Table 4. Ionization energy of some elements
Element	IE (kJ/mol)
thallium	589
lead	716
bismuth	703
polonium	812
astatine	899
radon	1037
francium	393
radium	509
actinium	519
thorium	609